Simulation summary

Calculations on amorphous hafnium lanthanum oxynitride (Hf₀.₅₆La₀.₄₄O₁.₂₀₈N₀.₃₈₁) with r2SCAN+rVV10 (remark: a learned potential made the glass) yield a Cahill-Pohl minimum thermal conductivity at 300 K of 0.76 W/(m K), a Cahill-Pohl minimum thermal conductivity at high temperature of 0.82 W/(m K), a longitudinal speed of sound of 4.46 km/s and a transverse speed of sound of 2.24 km/s.

Calculations on YNiC2 (space group Amm2) with DFT (r2SCAN) yield a calculated band gap of 0.00 eV.

In the lab, Ba2B10O17 (P-1) shows a volume of 10.64 Å³/atom (296 K, diffraction). With vdW-DF2, we obtain for Ba2B10O17 (space group P-1) a volume of 11.3 Å³/atom.

With PET-OMat-S (machine-learned potential), we obtain for TiPd (space group P21/m) a formation energy of -0.55 eV/atom.

Calculations on Co4Ni7Pt (space group P-1) with DFT (r2SCAN) yield an elastic constant (C24) of 0.0 GPa, an elastic constant (C25) of 39.9 GPa, an elastic constant (C26) of 0.4 GPa, an elastic constant (C34) of -0.7 GPa, an elastic constant (C35) of 9.2 GPa and an elastic constant (C36) of 1.6 GPa.

Calculations on YMgPd2 (space group P4/mmm) with DFT (r2SCAN) yield a resistivity times mean free path along worst axis of 13.8 ×10⁻¹⁶ Ω m².

Calculations on Sc2CoIn (space group Fm-3m) with DFT (r2SCAN) yield a net magnetic moment of 0.00 μB/atom.

With DFT (LDA), we obtain for Pd5PbBi (space group Cm) a bulk modulus of 159 GPa.

Calculations on Y2MgCo2 (space group Cmmm) with DFT (r2SCAN) yield a field gradient Vzz (Co) of -2.87 ×10²¹ V/m², a field gradient's asymmetry (Co) of 0.91, a quadrupole coupling size (Co) of 29.1 MHz and a highest NQR line (Co) of 5.69 MHz.

Calculations on electrons in the conduction band of Cu2HgSiSe2S2 (space group Fmm2) with HSE06 with spin–orbit coupling yield a Seebeck coefficient at 600 K (doping 1e+18 per cm³) of -372 μV/K, a Seebeck coefficient at 600 K (doping 1e+19 per cm³) of -189 μV/K and a Seebeck coefficient at 600 K (doping 1e+20 per cm³) of -88 μV/K.

Calculations on LiMgAsO4 (space group I-4) with DFT (PBEsol) yield a lowest optical phonon at the zone centre (negative if imaginary) of 188.9 cm⁻¹, a mean electronic relative permittivity of 2.698, a long-wavelength refractive index (mean over directions) of 1.643 and a birefringence (extraordinary less ordinary index) of 0.033.

Calculations on Ba6CuAg2 (space group P21/c) with DFT (r2SCAN) yield a states at the Fermi level per eV per atom of its element (Ba 5d) of 0.84, a states at the Fermi level per eV per atom of its element (Cu 3d) of 0.033 and a states at the Fermi level per eV per atom of its element (Ag 4d) of 0.018.

With DFT (r2SCAN), we obtain for ordered CaNi2As0.5P1.5 (space group P-4m2) a quadrupole coupling size (As) of 117 MHz and a highest NQR line (As) of 58.6 MHz.

With r2SCAN+rVV10, we obtain for CsTl2SbCl6 (space group R3) a distance to the next valence band of 0.45 eV.

With DFT (r2SCAN), we obtain for B2 LaHg an interband ε2 (3 eV) of 7.1 and an interband ε2 (5 eV) of 5.9.

Calculations on NbVAg8 (space group Cmmm) with DFT (PBEsol) yield a lowest optical phonon at the zone centre (negative if imaginary) of 65.92 cm⁻¹.

Calculations on TaRu2Al5 (space group I4/mmm) (at 6 GPa) with DFT (r2SCAN) yield a bulk modulus of 178 GPa.

Calculations on Ti3SeBr7 (space group P3) with r2SCAN+U+rVV10 yield an energy above hull of 10 meV/atom and a density of 4.37 g/cm³.

With DFT (r2SCAN), we obtain for GdSnO (space group P4/nmm) a shear modulus of 34.6 GPa, a Young's modulus of 90.1 GPa, a Poisson ratio of 0.30, a density of 7.74 g/cm³, a hydrostatic bulk modulus of 75.7 GPa and a universal anisotropy index of 0.95.

Calculations on Ga segregated at the SiO2/Si(001) interface on the Si site, abrupt interface model (at a coverage of 1.69 × 10¹⁴ atoms cm⁻²) with hybrid DFT (HSE06) (remark: a nearly equal site gives another shift; energies inside the insulator are largely the cost of charging the slab; an idealized interface; this method failed its lab check) yield an energy relative to the main interface site (in place of Si, in the interior of Si) of 0.10 eV, an energy relative to the main interface site (in place of Si, in the third atomic layer of Si) of 0.00 eV and an energy relative to the main interface site (in place of Si, in the second atomic layer of Si) of 0.01 eV.

Calculations on NbRuRhAu (space group Pmmm) with DFT (r2SCAN) yield an interband ε2 (3 eV) of 30 and an interband ε2 (5 eV) of 7.1.

With PET-OMat-S (machine-learned potential), we obtain for Ti3FeAl4 (space group P4/mmm) a lowest optical phonon at the zone centre (negative if imaginary) of 106.1 cm⁻¹.

With r2SCAN+U, we obtain for Na2NiV2O4F6·2H2O (space group P2_1/c) an electron density of states mass of 4.6 m_e, an effective density of conduction states at 300 K of 2.5e+20 per cm³, a distance to the next conduction band of its spin of 0.00 eV, a distance to the conduction bottom of the other spin of 0.05 eV, a hole mass of 4.8 m_e and a hole density of states mass of 5.7 m_e.

Calculations on Dy(SeO3)Cl (space group Pnma) with DFT (r2SCAN) yield a hole mass (along a) of 2.7 m_e, a hole mass (along c) of 4.2 m_e and a hole mass (along b) of 8.3 m_e.